Simulation summary

a-Ni0.76Cu0.11Si0.13
functional: r2SCAN
remark: a learned potential made the glass; some cells are partly ordered
mass density ρ_m: 8.44 g/cc

Ca3Ag6Sn5 in Immm
functional: r2SCAN
bulk modulus B: 64 GPa

diniobium carbide in Pnnm
functional: r2SCAN
number of electrons in occupied 4d states per Nb atom: 4.0
E_F-referenced center of mass of the occupied Nb 4d partial DOS: -2.61 eV
number of electrons in occupied 2p states per C atom: 3.2
E_F-referenced center of mass of the occupied C 2p partial DOS: -4.12 eV

Ag2NiSnS4 in Fmm2
functional: r2SCAN
calculated electronic band gap: 0.00 eV

titanium disulfide in C2/m
functional: rev-vdW-DF2
formation energy from the elements: -1.28 eV/atom
measured: TiS2 (P-3m1): formation enthalpy = -407 kJ/mol (powder, thermochemical tables of Kubaschewski et al.)

MgSn2O5 in P-1, wavelength: 266, thickness: 1000, diameter: 30, bias: 2, gap: HSE06, bands: semilocal
functional: AMSET (on r²SCAN's bands)
electron mobility (μ_e) in the PD: 165.8 cm2/V·s
hole drift mobility in the photodiode: 2.9 cm2/V·s

Bi2Se3(0001) covered by CaCN2(01-12)
functional: r²SCAN+rVV10
work of separation W_sep: 0.328 J m-2
minimum distance across the interface d_min: 3.16 Å
interfacial dipole shift: -0.0261 eV

ilmenite-type CaSnO3(01-12) covered by CaF2(110)
functional: r²SCAN+rVV10
work of separation W_sep: 1.12 J m-2
minimum distance across the interface d_min: 2.05 Å
interfacial dipole shift: -0.844 eV

tristrontium silicate in P4/ncc, Si 2p core level, reference: silicon, in space group 227
functional: r2SCAN
binding energy relative to the valence band maximum: 99.65 eV
core-level shift: 0.86 eV
initial-state contribution to the binding energy shift: -1.25 eV
screening correction to the initial-state core-level shift: 2.11 eV

Ca10Pb3Bi3 in P-62m
functional: r²SCAN+rVV10
formation energy from the elements: -0.86 eV/atom

TaWS4 in R3m, neutral tantalum on the tungsten site (Ta(W)), 24-atom supercell
functional: r²SCAN+D3(BJ)
mean outward NN displacement Δr around the defect: 0.024 Å
maximum host-atom displacement Δr_max: 0.027 Å

CaFe8In4V2O24 in P-3m1
functional: r²SCAN+U
net magnetization: 0.00 μ_B/atom

Y3Ru3Zn8 in Immm
functional: r2SCAN
bulk modulus B: 102 GPa

NiSnTeO6 in P-31c, at 300 K
functional: r²SCAN+U
frequency below which phonons contribute 50% of κ_L: 80 1/cm
frequency below which phonons contribute 90% of κ_L: 179 1/cm

Lu4Ni13C4 in Cmmm
functional: r2SCAN
small-sphere absorption in water over the 400–700 nm range: 18 μm²/μm³
small-sphere absorption in water over the 700–1350 nm range: 5.7 μm²/μm³

Pt3Ge in Imma
functional: r2SCAN
small-sphere absorption in water over the 400–700 nm range: 10 μm²/μm³
small-sphere absorption in water over the 700–1350 nm range: 2.8 μm²/μm³